{"compound": "tetragonal Fe2 Np1 Si2", "space_group": "#139", "method": "r2SCAN meta-GGA", "reflectance at a wavelength of 450 nm [%]": 45, "reflectance at a wavelength of 550 nm [%]": 46, "reflectance at a wavelength of 633 nm [%]": 51, "reflectance at a wavelength of 650 nm [%]": 52}
{"compound": "cubic Co4 N1", "space_group": "#221", "system": "under an applied pressure of 12 GPa", "method": "vdW-DF2", "DOS near EF (about ±0.2 eV) [states/eV per atom]": 1.436, "spin polarization near EF [%]": -78.01, "largest on-site spin moment [μB]": 1.888, "experiment": "Co4 N1 (Pm-3m): ordered moment = 1.43 μB (film, for Co, 300 K, XMCD)"}
{"compound": "orthorhombic ordered CaMg₀.₅Zn₂.₅", "space_group": "#63", "method": "r2SCAN meta-GGA", "interband contribution to ε2 at 3 eV": 7.3, "interband contribution to ε2 at 5 eV": 3.8}
{"compound": "trigonal Ba1 Bi1 O6 Te1", "space_group": "#149", "method": "r2SCAN meta-GGA", "ΔEf [eV per atom]": -1.61}
{"compound": "tetragonal Hf3 O12 Pb4 Ru1", "space_group": "#123", "method": "SevenNet-0 (machine-learned potential)", "V/N [Å³ per atom]": 14.0}
{"compound": "cubic Lu2 O7 Rh2", "space_group": "#227", "method": "r2SCAN meta-GGA", "ΔEf [eV per atom]": -2.29}
{"compound": "orthorhombic Be1 Cd1 S2", "space_group": "#33", "method": "derived from AMSET without the carriers' screening of phonons (r2SCAN's bands fitted to HSE06's, with spin-orbit coupling), and from the phonons' Boltzmann equation (r2SCAN+rVV10)", "figure of merit zT at 300 K and optimal hole doping, with κl from first principles": 0.015}
{"compound": "tetragonal Au2 Rh1 Sc1", "space_group": "#139", "method": "PBEsol+DMFT", "maximum long-time d-shell magnetic moment in the paramagnetic phase [μB]": 0.035, "maximum equal-time d-shell moment [μB]": 1.133, "quasiparticle mass enhancement": 1.066}
{"compound": "YPt2B", "space_group": "P6222", "method": "r2SCAN meta-GGA", "ΔEf [eV per atom]": -1.10}
{"compound": "Sc3As2Te", "space_group": "P63/mmc", "method": "r2SCAN meta-GGA", "principal EFG component Vzz at the As site [×10²¹ V/m²]": 1.46, "(Vxx − Vyy)/Vzz at the As site": 0.00, "abs(CQ) for As [MHz]": 11.0, "As NQR frequency ν_NQR (highest line) [MHz]": 5.48, "principal EFG component Vzz at the Te site [×10²¹ V/m²]": 3.04, "(Vxx − Vyy)/Vzz at the Te site": 0.00}
{"compound": "orthorhombic Cd2 Hg1 S3", "space_group": "#36", "system": "vacancy on the Cd sublattice (V_Cd)", "method": "r2SCAN+rVV10 with HSE06 band edges", "charge-state transition level (4+/3+) referenced to the VBM [eV]": 0.08, "charge-state transition level (4+/3+) under the CBM [eV]": 1.53, "charge-state transition level (3+/2+) referenced to the VBM [eV]": 0.11, "charge-state transition level (3+/2+) under the CBM [eV]": 1.50, "charge-state transition level (2+/0) referenced to the VBM [eV]": 0.57, "charge-state transition level (2+/0) under the CBM [eV]": 1.05}
{"compound": "orthorhombic F4 Te1", "space_group": "#19", "system": "hole transport", "method": "HSE06 + SOC", "S (900 K, doping 1e+18 cm⁻³) [uV/K]": 776, "S (900 K, doping 1e+19 cm⁻³) [uV/K]": 577, "S (900 K, doping 1e+20 cm⁻³) [uV/K]": 379, "S (900 K, doping 1e+21 cm⁻³) [uV/K]": 186}
{"compound": "Mg2SeS", "space_group": "R-3m", "system": "(10-17) surface, ending in half a plane of Se over Mg, from the bulk band edges", "method": "r2SCAN meta-GGA", "surface ionization potential [eV]": 5.70}
{"compound": "cubic Ir1 Li1 Si1 Ti1", "space_group": "#216", "system": "temperature: 300", "method": "r2SCAN meta-GGA", "max. principal κL (300 K, BTE, r2SCAN) [W m⁻¹ K⁻¹]": 20.37, "average lattice thermal conductivity κL at 300 K without isotope scattering (Boltzmann transport equation, r2SCAN) [W m⁻¹ K⁻¹]": 21.23, "four-phonon scattering fraction for heat-carrying modes at 300 K from the Boltzmann transport equation with r2SCAN [%]": 4.0, "phonon MFP at 50% of cumulative κL at 300 K from the Boltzmann transport equation with r2SCAN [nm]": 88.8, "κL along a at 300 K (BTE, r2SCAN) [W m⁻¹ K⁻¹]": 20.37, "BTE-calculated b-direction phonon thermal conductivity κph at 300 K in r2SCAN [W m⁻¹ K⁻¹]": 20.37}
{"compound": "monoclinic ordered RuAs₀.₅P₁.₅", "space_group": "#6", "method": "r2SCAN meta-GGA", "elastic tensor component C46 [GPa]": -1.2}
{"compound": "NaPbLaBr6", "space_group": "P-31c", "method": "r2SCAN+rVV10 shifted to the HSE06 gap", "direct absorption onset at α = 1 μm⁻¹ [eV]": 4.57, "calculated E_onset − Eg [eV]": 0.35, "direct absorption onset at α = 10 μm⁻¹ [eV]": 4.78, "589 nm absorption coefficient due to k-conserving transitions [per μm]": 0.00, "maximum theoretical PV efficiency for a 0.5-micrometer-thick absorber (direct absorption only) [%]": 0.0}
{"compound": "triclinic C₁₄H₁₃BN₆ORuS", "space_group": "#2", "method": "r2SCAN+rVV10", "principal EFG component Vzz at the Ru site [×10²¹ V/m²]": 9.46, "(Vxx − Vyy)/Vzz at the Ru site": 0.41, "abs(CQ) for Ru [MHz]": 105, "Ru NQR frequency ν_NQR (highest line) [MHz]": 30.6, "principal EFG component Vzz at the B site [×10²¹ V/m²]": -1.39, "(Vxx − Vyy)/Vzz at the B site": 0.11}
{"compound": "tetragonal C1 W1", "space_group": "#129", "method": "HSE06 hybrid DFT", "DOS near EF (about ±0.2 eV) [states/eV per atom]": 0.378, "average electron speed at the Fermi level [10⁵ m/s]": 9.052}
{"compound": "rhombohedral Al1 As1 Cd1 Se1", "space_group": "#160", "system": "using the ZnAlAsSe cell parameters", "method": "HSEsol", "calculated E_gap [eV]": 2.53}
{"compound": "tetragonal Ag4 Al3 Ca2 Zn1", "space_group": "#115", "method": "r2SCAN meta-GGA", "N_3d(EF) of Ca in states/(eV·Ca atom)": 0.59, "N_4d(EF) of Ag in states/(eV·Ag atom)": 0.072, "N_3d(EF) of Zn in states/(eV·Zn atom)": 0.008, "N_3p(EF) of Al in states/(eV·Al atom)": 0.80}
{"compound": "monoclinic Cl5 Cu1 Mn1 Tl1", "space_group": "#15", "method": "r2SCAN+U+rVV10", "energy above the ground-state hull [meV atom⁻¹]": 63, "mass per unit volume [g/cm³]": 4.17, "SOC-corrected formation energy [eV per atom]": -1.112}
{"compound": "corundum-type Mg₄Ta₂O₉", "method": "BLYP", "remark": "of the electrons alone, at long wavelengths", "refractive index n": 1.94, "birefringence Δn": 0.0193}
{"compound": "KNaLiP", "space_group": "R3m", "system": "temperature: 300", "method": "Boltzmann equation in PET-MAD, on a structure that the potential relaxed and DFT didn't", "average phonon thermal conductivity at 300 K from Boltzmann transport with an ML potential [W m⁻¹ K⁻¹]": 1.79, "phonon thermal conductivity in the direction of highest conductivity at 300 K from Boltzmann transport calculations with an ML potential [W m⁻¹ K⁻¹]": 2.13, "lowest principal lattice thermal conductivity (LTC) at 300 K from a phonon BTE calculation with a machine learning potential (MLP) [W m⁻¹ K⁻¹]": 1.11, "MLIP-based Boltzmann-transport lattice thermal conductivity anisotropy (highest/lowest direction) at 300 K": 1.91, "direction-averaged LTC in the isotopically pure limit at 300 K (MLP-based phonon BTE) [W m⁻¹ K⁻¹]": 1.80, "average phonon linewidth as a percentage of frequency at 300 K from a BTE calculation with a machine learning potential (MLP) [%]": 3.60}
{"compound": "triclinic Al1 As1 Ga1 In2 Sb3", "space_group": "#1", "method": "r2SCAN-L", "V/N [Å³ per atom]": 30.4}
{"compound": "cubic Li1 Rh1 Sb1 Y1", "space_group": "#216", "method": "SevenNet-0 (machine-learned potential)", "remark": "without LO-TO splitting", "highest optical phonon frequency at Γ [cm⁻¹]": 325}
{"compound": "monoclinic Ca2 La3 Sn4", "space_group": "#14", "method": "r2SCAN meta-GGA", "magnetisation μ0M [T]": 0.034, "P(EF) [%]": 51}
{"compound": "tetragonal As2 Nb1 Si2 Ta1", "space_group": "#99", "method": "HSE06 hybrid DFT", "lowest optical phonon frequency at Γ (imaginary shown as negative) [cm⁻¹]": 95.78}
{"compound": "orthorhombic Mo1 Ti1", "space_group": "#35", "method": "HSE06 hybrid DFT", "remark": "doubtful: it includes the strain energy of another functional's geometry", "ΔEf [eV per atom]": 0.01}
{"compound": "L12 TiIr3", "space_group": "Pm-3m", "system": "-2% biaxial strain in the (111) plane", "method": "DFT (PBEsol)", "calculated E_gap [eV]": 0.00}
{"compound": "trigonal Ba2 Rh1 Sn6", "space_group": "#164", "method": "r2SCAN meta-GGA", "principal EFG component Vzz at the Ba site [×10²¹ V/m²]": 0.95, "(Vxx − Vyy)/Vzz at the Ba site": 0.00, "abs(CQ) for Ba [MHz]": 5.43, "Ba NQR frequency ν_NQR (highest line) [MHz]": 2.71, "principal EFG component Vzz at the Rh site [×10²¹ V/m²]": -4.17, "(Vxx − Vyy)/Vzz at the Rh site": 0.00}
{"compound": "Ca₃VN₃(100) (Cmcm) on a Sr₃BiN(100) (Pm3̄m) substrate", "method": "r2SCAN+rVV10", "W_sep [J m⁻²]": 1.83, "shortest interatomic distance across the interface [angstrom]": 2.41, "interfacial dipole [eV]": 0.27}
{"compound": "tetragonal Al1 Cu1 Ge1 S4", "space_group": "#82", "method": "r2SCAN+D4", "ΔEf [eV per atom]": -0.73}